Crystal	Space group	Theory	Remark	Result	measured
orthorhombic perovskite PbZrO₃	Pbam	r²SCAN	without LO-TO splitting	highest zone-center phonon 777 cm-1	-
Y₄C₅	Pbam	r2SCAN, with independent particles	-	film's extinction coefficient k at 365 nm 1.21; film's refractive index n at 365 nm 2.14	-
NiAl(110)/tetragonal zirconia-structured ZrO₂(001)	-	r2SCAN+rVV10	-	spacing 2.00 Å	-
Li4WO5	P-1	HSE06	-	calculated band gap 5.09 eV	optical gap = 4.12 eV (powder, absorption onset in UV-Vis diffuse reflectance)